Task: estimate the HSE06 result for K3Na3CoBr8 (R-3m).
Answer: sizes of the largest moments within atomic spheres (Co) 2.72 μB

Q: What does HSE06 give for KFeInF6 (C2/c)?
A: The sizes of the largest moments within atomic spheres (Fe) is 3.51 μB.

Task: estimate the HSE06 result for Cu1 Li2 S4 Si1 (Pmn21).
Answer: sizes of the largest moments within atomic spheres (Cu) 0.51 μB and sizes of the largest moments within atomic spheres (S) 0.10 μB

Q: What does HSE06 give for CuCoTeO6 (Pc)?
A: The sizes of the largest moments within atomic spheres (Cu) is 1.15 μB and the sizes of the largest moments within atomic spheres (O) is 0.12 μB.

Task: estimate the HSE06 result for In3 Na4 Ni1 O8 (R-3m).
Answer: sizes of the largest moments within atomic spheres (Ni) 1.35 μB

Q: What does HSE06 give for FeCrTeO6 (P42nm)?
A: The sizes of the largest moments within atomic spheres (Fe) is 4.06 μB and the sizes of the largest moments within atomic spheres (Cr) is 2.44 μB.

Task: estimate the HSE06 result for Fe1 Mg1 O5 P1 (Cc).
Answer: sizes of the largest moments within atomic spheres (Fe) 3.91 μB

Q: What does HSE06 give for Ag1 Se8 Ti4 (F-43m)?
A: The sizes of the largest moments within atomic spheres (Ti) is 0.25 μB.

Task: estimate the HSE06 result for Ge2 N1 S1 Sr6 (P21/c).
Answer: sizes of the largest moments within atomic spheres (Ge) 0.26 μB

Q: What does HSE06 give for RhO (P42/mmc)?
A: The sizes of the largest moments within atomic spheres (Rh) is 0.27 μB.

Task: estimate the HSE06 result for O4 U1 Y1 (R-3m).
Answer: sizes of the largest moments within atomic spheres (U) 0.86 μB

Task: estimate the HSE06 result for Cr1 Cs1 F6 Mg1 (P312).
Answer: sizes of the largest moments within atomic spheres (Cr) 2.44 μB

Task: estimate the HSE06 result for F5 Mn6 O7 (C2).
Answer: sizes of the largest moments within atomic spheres (Mn) 3.35 μB

Q: What does HSE06 give for Ba2 Bi1 O6 Zn1 (Fm-3m)?
A: The sizes of the largest moments within atomic spheres (O) is 0.16 μB.

Experimentally, Ni1 O6 Sr2 W1 (I4/m) has an ordered moment of 1.9 μB (tetragonal B-site ordered double perovskite, for Ni, 1.5 K, neutron powder diffraction).
Task: estimate the HSE06 result for Ni1 O6 Sr2 W1 (I4/m).
Answer: sizes of the largest moments within atomic spheres (Ni) 1.73 μB

Task: estimate the HSE06 result for C12H8Cu3N14O6 (P-1).
Answer: sizes of the largest moments within atomic spheres (Cu) 0.70 μB

Q: What does HSE06 give for C1 Cl1 Pa1 (C2/m)?
A: The sizes of the largest moments within atomic spheres (Pa) is 0.43 μB.

Task: estimate the HSE06 result for Ir1 Se1 Te2 Y4 (P2/m).
Answer: sizes of the largest moments within atomic spheres (Y) 0.11 μB

Q: What does HSE06 give for Mg2 Mn1 O6 Ta1 (P1)?
A: The sizes of the largest moments within atomic spheres (Mn) is 3.32 μB.

Task: estimate the HSE06 result for Co3 O14 P4 (P21/c).
Answer: sizes of the largest moments within atomic spheres (Co) 3.12 μB and sizes of the largest moments within atomic spheres (O) 0.11 μB

Q: What does HSE06 give for F3 Fr1 Mn1 (R-3m)?
A: The sizes of the largest moments within atomic spheres (Mn) is 4.26 μB.

Task: estimate the HSE06 result for Cs3 F6 Mn1 (I4/mmm).
Answer: sizes of the largest moments within atomic spheres (Mn) 3.31 μB

Q: What does HSE06 give for Cr1 La1 Mg2 N4 (Pmn21)?
A: The sizes of the largest moments within atomic spheres (Cr) is 0.87 μB.

Task: estimate the HSE06 result for Mn1 O3 Sn1 (C2/c).
Answer: sizes of the largest moments within atomic spheres (Mn) 4.21 μB

Task: estimate the HSE06 result for Ag1 Cl8 Fe2 Sr1 (C2/m).
Answer: sizes of the largest moments within atomic spheres (Fe) 3.92 μB and sizes of the largest moments within atomic spheres (Cl) 0.17 μB

Q: What does HSE06 give for Cu1 Hg1 O4 Ra2 (P4/mmm)?
A: The sizes of the largest moments within atomic spheres (Cu) is 0.65 μB.

Task: estimate the HSE06 result for Mg1 Mo1 O6 Ta1 (P42nm).
Answer: sizes of the largest moments within atomic spheres (Mo) 0.53 μB

Q: What does HSE06 give for Li3 O8 Ti2 V2 (C2/m)?
A: The sizes of the largest moments within atomic spheres (V) is 1.97 μB.

Q: What does HSE06 give for Cl12 Mo1 Se2 (Fdd2)?
A: The sizes of the largest moments within atomic spheres (Mo) is 1.35 μB.

Task: estimate the HSE06 result for K3 O7 Si2 V1 (Cmcm).
Answer: sizes of the largest moments within atomic spheres (V) 1.57 μB

Task: estimate the HSE06 result for O9 P3 Te1 (Cc).
Answer: sizes of the largest moments within atomic spheres (Te) 0.19 μB

Task: estimate the HSE06 result for CaLaMnNbO6 (Pc).
Answer: sizes of the largest moments within atomic spheres (Mn) 4.21 μB